With PET-OMAD-S (machine-learned potential), we obtain for NbMo in Pm-3m a direction-averaged CLTE at 300 K of 6.429 ppm/°C, a macroscopic Grüneisen parameter at 300 K of 1.629, a molar heat capacity at constant pressure and 300 K of 47.22 J/(mol K) and a standard entropy at 298.15 K of 60.72 J/(mol K).
With DFT (PBEsol), we obtain for Ba₃SrS₄ in Pm3̄m a direction-averaged CLTE at 300 K of 13.54 ppm/°C, a macroscopic Grüneisen parameter at 300 K of 1.502, a molar heat capacity at constant pressure and 300 K of 195.20 J/(mol K) and a standard entropy at 298.15 K of 308.72 J/(mol K).
With PET-OMAD-S (machine-learned potential), we obtain for BaSrCl₄ in P4/mmm a direction-averaged CLTE at 300 K of 26.32 ppm/°C, a macroscopic Grüneisen parameter at 300 K of 2.053, a molar heat capacity at constant pressure and 300 K of 151.86 J/(mol K) and a standard entropy at 298.15 K of 242.64 J/(mol K).
Calculations on Zn₄SO₃ in P4̄3m with PET-OMAD-S (machine-learned potential) yield a direction-averaged CLTE at 300 K of 4.689 ppm/°C, a macroscopic Grüneisen parameter at 300 K of 0.648, a molar heat capacity at constant pressure and 300 K of 168.48 J/(mol K) and a standard entropy at 298.15 K of 198.32 J/(mol K).
Calculations on rock salt CsCl with DFT-LDA yield a direction-averaged CLTE at 300 K of 26.20 ppm/°C, a macroscopic Grüneisen parameter at 300 K of 1.440, a molar heat capacity at constant pressure and 300 K of 50.72 J/(mol K) and a standard entropy at 298.15 K of 100.08 J/(mol K). Experimentally, CsCl (Pm-3m) has a linear thermal expansion coefficient of 50 10⁻⁶/K (298 K), a Grüneisen parameter of 1.97 (at normal volume (V/V0 = 1)), a heat capacity of 52.48 J/(mol K) (300 K) and a standard entropy of 101 J/(mol K) (298.15 K, evaluated compilation).
With DFT (PBEsol), we obtain for NaI in Fm3̄m a direction-averaged CLTE at 300 K of 42.12 ppm/°C, a macroscopic Grüneisen parameter at 300 K of 1.751, a molar heat capacity at constant pressure and 300 K of 52.20 J/(mol K) and a standard entropy at 298.15 K of 97.64 J/(mol K). Experiment gives it a linear thermal expansion coefficient of 45 10⁻⁶/K (295 K, compiled room-temperature measurements), a Grüneisen parameter of 1.66 (NaCl structure, 298 K, thermodynamic), a heat capacity of 52.1 J/(mol K) (298 K) and a standard entropy of 98 J/(mol K) (298 K).
Calculations on CsCl-type OsAl with PET-OMAD-S (machine-learned potential) yield a direction-averaged CLTE at 300 K of 7.355 ppm/°C, a macroscopic Grüneisen parameter at 300 K of 1.901, a molar heat capacity at constant pressure and 300 K of 44.90 J/(mol K) and a standard entropy at 298.15 K of 55.00 J/(mol K).
Calculations on rock salt InTe (under 6 GPa) with PET-OMAD-S (machine-learned potential) yield a direction-averaged CLTE at 300 K of 12.45 ppm/°C, a macroscopic Grüneisen parameter at 300 K of 1.895, a molar heat capacity at constant pressure and 300 K of 49.84 J/(mol K) and a standard entropy at 298.15 K of 90.72 J/(mol K). When InTe (I4/mcm) at ambient pressure is measured, the heat capacity is 50.68 J/(mol K) (298.15 K, adiabatic calorimetry) and the standard entropy is 105.7 J/(mol K) (298 K).